amorphous Fe57B27Nb16 was studied in DFT (r2SCAN) (remark: a learned potential made the glass), where its density ρ equals 7.469 g/cm3 and its per-atom formation energy equals -0.045 eV atom⁻¹.

Within r2SCAN+rVV10, t-HfO2(001) on palmierite-type Sr3V2O8(01-12) is found to have a work of interfacial separation of 0.951 J/m2, a closest atomic contact across the interface of 2.18 Å and an interface dipole of 1.88 eV.

Negative charge carriers (e⁻) in cesium triborate (CsB3O5) (P212121, no. 19) was studied in r2SCAN + SOC, where its Seebeck coefficient at 300 K and a carrier concentration of 1e+18 cm⁻³ equals -416 μV K⁻¹, its Seebeck coefficient at 300 K and a carrier concentration of 1e+19 cm⁻³ equals -224 μV K⁻¹ and its Seebeck coefficient at 300 K and a carrier concentration of 1e+20 cm⁻³ equals -75 μV K⁻¹.

BaHf(BO3)2 (R-3c, no. 167) was studied in DFT (r2SCAN), where its shear modulus equals 38 GPa and its tensile modulus equals 101 GPa.

Within DFT (r2SCAN), AgCuZnF6 (P-31c) is found to have an elastic stiffness C11 of 119 GPa, an elastic stiffness C12 of 76.2 GPa, an elastic stiffness C13 of 51.8 GPa, an elastic stiffness C33 of 63.8 GPa, an elastic stiffness C44 of 17.7 GPa and an elastic stiffness C15 of 4.7 GPa.

Within DFT (r2SCAN), Sc4MgZn5 (P4/mmm, no. 123) is found to have a Sc 3d PDOS per atom integrated over occupied states of 2.2, an occupied Sc 3d band centre relative to EF of -1.63 eV, a Zn 3d PDOS per atom integrated over occupied states of 9.9 and an occupied Zn 3d band centre relative to EF of -7.36 eV.

Within MACE-MPA-0 (machine-learned potential), Sr2MgAlIn2 (Cm, no. 8) is found to have a polycrystalline shear modulus in the Voigt-Reuss-Hill approximation of 20.07 GPa, an E_Hill of 49.79 GPa, a highest phonon frequency at q = 0 for the cell used in the calculation of 212.3 1/cm, an alloy formation enthalpy from the Cm parent compounds Sr2MgIn3 and Sr2MgAl3 of -3.394 meV per atom, a Poisson's ratio νH in the Hill approximation of 0.240 and a longitudinal sound speed in the polycrystalline material of 3.675 km s⁻¹.

PoI2Br6 (C2/c, no. 15) was studied in r2SCAN+rVV10, where its electric field gradient (EFG) Vzz at polonium nuclei equals 20.1 ×10²¹ V/m², its ηQ(Po) equals 0.68, its electric field gradient (EFG) Vzz at iodine nuclei equals 176 ×10²¹ V/m², its ηQ(I) equals 0.00, its magnitude of the I quadrupole coupling constant equals 2928 MHz and its highest zero-field quadrupole resonance frequency of the I nuclei equals 878 MHz.

Within r2SCAN+rVV10, amorphous Zr94Sc6 oxide (remark: a learned potential made the glass) is found to have an ion-clamped dielectric constant of 4.73 and an ε_static of 24.0.

Within r2SCAN + SOC, valence-band holes in Na8SnSi6O18 (R-3m, no. 166) (remark: The holes are so heavy that they may hop rather than move in bands, which the calculation assumes) is found to have a (S²σ/τ)_max at T = 300 K of 9.6 ×10¹⁰ W/(m K² s), a (S²σ/τ)_max at T = 600 K of 10 ×10¹⁰ W/(m K² s) and a (S²σ/τ)_max at T = 900 K of 10 ×10¹⁰ W/(m K² s).

MoNiP2 (P63/mmc, no. 194) was studied in DFT (r2SCAN), where its Mo root mean square displacement (1D RMSD) at 0 K equals 0.031 Å, its Ni root mean square displacement (1D RMSD) at 0 K equals 0.041 Å and its P root mean square displacement (1D RMSD) at 0 K equals 0.043 Å.

Experiment gives PtSi (Pnma) a plasma energy of 3.69 eV (film, IR ellipsometry). PtSi (Cmcm) was studied in DFT (r2SCAN), where its Drude plasma frequency equals 4.25 eV, its rms Fermi velocity ⟨v_F²⟩^(1/2) equals 6.48 ×10⁵ m/s, its ρλ equals 19.9 ×10⁻¹⁶ Ω m², its lowest plasma frequency ωp equals 3.68 eV, its max. plasma freq. equals 4.90 eV and its ρλ product along the best axis equals 15.6 ×10⁻¹⁶ Ω m².

Within DFT (PBEsol), Zr2Co2Cu (P4/mbm, no. 127) is found to have a bulk modulus B of 158 GPa.

The (101) surface plane of ScAg2 (I4/mmm, no. 139) (half a layer of Ag termination above Ag) was studied in DFT (r2SCAN), where its WF equals 4.00 eV.

The (10-10) surface plane of Mn2InCr3Se8 (R-3m, no. 166) (half a layer of Cr2Se4 termination above Se) was studied in DFT (r2SCAN), where its local magnetic moment of the topmost Cr atoms equals 2.78 μ_B and its local magnetic moment of the topmost Mn atoms equals 4.13 μ_B.

ScHSSe (Cmc21) was studied in r2SCAN+D3(BJ), where its reciprocal of the direction-averaged inverse hole effective mass equals 0.511 m_e and its median photon energy of the optical transitions equals 5.221 eV.

PdCrO4 (C2/c, no. 15) was studied in DFT (r2SCAN), where its ΔE_hull equals 15 meV per atom, its atomization energy per atom equals 4.47 eV atom⁻¹ and its density ρ equals 4.19 g/cm3.

MgCdZn2Se4 (P-42m, no. 111) was studied in SevenNet-0 (machine-learned potential), where its polycrystalline shear modulus in the Voigt-Reuss-Hill approximation equals 17.83 GPa, its E_Hill equals 47.89 GPa, its C11 equals 62.99 GPa, its C12 equals 43.37 GPa, its C13 equals 44.10 GPa and its C33 equals 69.12 GPa.

Zn2FeV3O11 (P-1, no. 2) was studied in r2SCAN+U, where its ⟨V_Bader⟩(Zn) equals 9.9 Å³, its ⟨V_Bader⟩(Fe) equals 7.6 Å³, its ⟨V_Bader⟩(V) equals 7.2 Å³ and its ⟨V_Bader⟩(O) equals 14.3 Å³.

Within r2SCAN+rVV10, C24H46Cl2P2Pd (P-1, no. 2) is found to have a conduction-band density-of-states effective mass of 2.7 m_e, an effective density of states for electrons at T = 300 K of 1.1e+20 cm^-3, an energy difference between the first and second conduction bands of 2.00 eV, a hole DOS effective mass of 23 m_e, a valence band effective density of states Nv at 300 K of 2.7e+21 cm^-3 and a splitting of the top two valence bands of 0.10 eV.

Na2Tl3OsO6 (C2/m, no. 12) was studied in DFT (r2SCAN), where its N(EF) with SOC equals 0.21 per eV per atom.

Li3PaPu2Se6 (C2/m, no. 12) was studied in DFT (r2SCAN), where its Pa 6d PDOS per atom integrated over occupied states equals 2.4, its Pa 5f PDOS per atom integrated over occupied states equals 1.8, its occupied Pa 5f band centre relative to EF equals -1.37 eV, its Pu 6d PDOS per atom integrated over occupied states equals 1.9, its Pu 5f PDOS per atom integrated over occupied states equals 5.5 and its occupied Pu 5f band centre relative to EF equals -0.91 eV.

In the lab, ZnSb (Pbca) shows a band gap of 0.5 eV. CdSb-type zinc monoantimonide was studied in B3LYP, where its computed band gap Eg equals 0.82 eV.

Within G0W0+BSE, SnSi3O8 (Cmmm, no. 65) is found to have a n(589 nm) with excitonic effects of 1.801.